Calculated properties

Compound, Space group, System, Theory, Computed minimum direct band gap [eV], experiment
ordered Mg0.5Zn0.5O, P4/nmm, at 4 GPa, GLLB-SC, 4.969, "Mg0.5Zn0.5O (alloy, P63mc): band gap = 4.5 eV (film)"
MgGeZn2O4, Pmm2, at the lattice parameters of MgSnZn2O4, DFT-HSE06, 3.348, -